WFeRuZn (F-43m, No. 216)
functional: r²SCAN+SOC
m_orb(Fe) for M ∥ c: 0.092 Bohr magnetons
Fe orbital moment for magnetization along the a axis: 0.073 Bohr magnetons

KBa2ReO6 (P21/c, No. 14)
functional: DFT-r2SCAN
splitting of the top two valence bands: 0.00 eV

MgVN2 (P63/mmc, No. 194)
functional: MS2
volume per atom: 9.1 Å^3/atom

Ba2AlS4 (P-1, No. 2)
functional: r²SCAN+rVV10 shifted to the HSE06 gap
refractive index n at 32° from [010] (λ = 589 nm): 2.17
n(589 nm) at 18° from c: 2.19
refractive index nearly perpendicular to (100) at a wavelength of 589 nm: 2.23

LiLa2RuO6 (C2/m, No. 12)
functional: HSEsol
remark: not the ground state
lowest q = 0 optical phonon frequency ν_opt (minus sign if imaginary): 86.85 cm^-1

Ba8Sr3CaW4O24 (P-1, No. 2)
functional: DFT-r2SCAN
electron effective mass: 0.91 m_0

NiAs-type ScTe (P63/mmc)
functional: r²SCAN+rVV10
intensity reflection coefficient at 450 nm: 25 %
intensity reflection coefficient at 550 nm: 22 %
intensity reflection coefficient at 633 nm: 28 %
intensity reflection coefficient at 650 nm: 32 %

Ba2Pd4AuSn3 (P-4m2)
functional: DFT-r2SCAN
Fermi-level DOS including spin-orbit effects: 0.55 per eV per atom

Zr2Ir (I4/mcm, No. 140)
functional: DFT-PBEsol
volume per atom: 19.7 Å^3/atom

BiN2F3 (P21/m, No. 11), n-type carriers
functional: r²SCAN+SOC
Seebeck coefficient at 600 K and a carrier concentration of 1e+18 cm⁻³: -747 uV/K
Seebeck coefficient at 600 K and a carrier concentration of 1e+19 cm⁻³: -549 uV/K
Seebeck coefficient at 600 K and a carrier concentration of 1e+20 cm⁻³: -351 uV/K
Seebeck coefficient at 600 K and a carrier concentration of 1e+21 cm⁻³: -152 uV/K

ScInN2 (R-3m, No. 166), -0.75% biaxial strain in the (0001) plane
functional: WC
theoretical bandgap energy: 0.91 eV

Au2HfO5 (Fdd2, No. 43)
functional: DFT-r2SCAN
theoretical direct gap Eg^dir: 1.56 eV

AgCuGaF6 (C2/c, No. 15)
functional: r²SCAN shifted to the HSE06 gap
refractive index for 589 nm light polarised at an angle of 40° to the a-axis: 1.50
n (E ∥ b, λ = 589 nm): 1.60
n(589 nm) at 42° from c: 1.61

AlN (P42/mnm)
functional: DFT-r2SCAN
remark: without LO-TO splitting
highest-frequency Γ mode without LO–TO splitting: 834 cm^-1
measured: AlN (F-43m): highest zone-centre phonon = 646 cm⁻¹ (film, infrared spectroscopic ellipsometry)

Mg2NiBr6 (C2/m, No. 12), freestanding sheet, 2 layers
functional: DFT (LDA)
surface electron affinity (EA): 5.97 eV

Pd4Ag3Sn (I4/mmm, No. 139)
functional: DFT-r2SCAN
Fermi-level density of states: 0.29 per eV per atom

CuTaO3(110) surface (C2/m, No. 12)
functional: r²SCAN+U
surface formation energy: 0.76 J m-2

P0.6Mg0.4O1.63N0.18/4H-SiC interface
functional: dielectric-dependent PBE0
remark: a learned potential made the glass
theoretical Eg,ins: 8.726 eV

NiCu3 (I4/mmm, No. 139)
functional: DFT-r2SCAN
ε2 at 3 eV excluding the intraband (Drude) term: 9.9
ε2 at 5 eV excluding the intraband (Drude) term: 5.4

C9H11CdCl2NO6 (P-1, No. 2)
functional: DFT-HSE06
theoretical bandgap energy: 4.25 eV

Ca2BiSb2 (Immm, No. 71), +2.4% biaxial strain in the (100) plane, other dimensions held
functional: DFT-HSE06
remark: without LO-TO splitting
highest-frequency Γ mode without LO–TO splitting: 167 cm^-1

Ba2ZnSbP (P21/m, No. 11)
functional: r²SCAN+rVV10 and r²SCAN
Fröhlich electron-phonon coupling parameter for holes: 0.877
binding energy of the hole polaron: 17 meV
polaron-renormalised hole mass: 0.29 m_0
⟨ħω_LO⟩: 20 meV

Sr3Ce2PuN6 (C2/m, No. 12)
functional: DFT-r2SCAN
energy above the convex hull: 7 meV per atom
atomization energy per atom: 5.14 eV/atom
density: 7.11 g/cc
formation energy with SOC: -1.383 eV/atom

Co2Te3O8 (C2/c)
functional: r²SCAN+U
mean vibrational wavenumber of the Co sublattice: 201 cm^-1
mean vibrational wavenumber of the Te sublattice: 182 cm^-1
mean vibrational wavenumber of the O sublattice: 426 cm^-1